Simulation summary

barium manganese hafnium oxide (Ba3Mn2HfO9) in P6_3/mmc, hexagonal / r²SCAN+U / n(O 2p) per atom summed over filled states 5.1 / DOS-weighted average of E − E_VBM over occupied O 2p states -2.06 eV
Zr3Pd4Bi4 intermetallic in I-42m, tetragonal / DFT-r2SCAN / bulk modulus K 100 GPa
alpha-cobalt sulfate / r²SCAN+U / elastic modulus c44 49.9 GPa / elastic modulus c55 39.2 GPa / elastic modulus c66 37.2 GPa
yttrium bismuth chromium oxide (Y6Bi17CrO36) in P1, triclinic, (100) face / DFT-r2SCAN (remark: may be polar) / γ_surf 0.48 J/m²
LiBC4P4 in P-43m, cubic / DFT-r2SCAN / softest optical mode frequency at q = 0 (negative if unstable) -28.64 cm^-1 / orientationally averaged electronic relative permittivity ε_r,∞ 2.962 / isotropically averaged refractive index n(λ → ∞) 1.721 / refractive index difference n_e − n_o 0.000
cesium actinium plutonium sulfide (Cs3Ac3PuS8) in R-3m, rhombohedral / r²SCAN+rVV10 / density of states effective mass for electrons 8.1 m0 / effective density of states in the conduction band at 300 K 5.8e+20 cm⁻³ / energy of the next same-spin conduction band above the lowest conduction band 0.10 eV / absolute energy difference between the majority- and minority-spin conduction band edges 1.14 eV / hole effective mass m_h* 1.5 m0 / valence-band density-of-states effective mass 1.5 m0
TaCu4Au intermetallic in F-43m, cubic / DFT-r2SCAN / shear modulus 93.2 GPa / Young modulus 242 GPa / Poisson coefficient 0.30 / density ρ 13.4 g/cm3 / bulk modulus (K) 198 GPa / universal elastic anisotropy index 0.04
lithium strontium indium germanide (LiSr2InGe2) in Pnma, orthorhombic / r²SCAN+rVV10 / shear modulus 36 GPa / Young modulus 85 GPa
Ca3Al2TiSi3O13F2 in P-1, triclinic / a hybrid's calculation of manganese's light (HSE06 ΔSCF on r²SCAN+U's structure, scaled to measurement) / Mn²⁺ emission energy 1.993 eV
barium zinc germanide (Ba3Zn2Ge4) in P-62m, hexagonal / DFT-r2SCAN / shear modulus 36 GPa / Young modulus 86 GPa
Li6V5O12 in P1 / r²SCAN+U / d_NN(V–O) 1.80 angstrom / d_NN(Li–O) 1.91 angstrom
TiTeS in P2_1/m, monoclinic / r²SCAN+rVV10 / V_zz at the S nucleus 1.26 ×10²¹ V/m² / electric field gradient asymmetry η at the sulfur nucleus 0.57 / S quadrupolar coupling constant C_Q (absolute value) 2.12 MHz / S NQR frequency ν_NQR (highest line) 1.11 MHz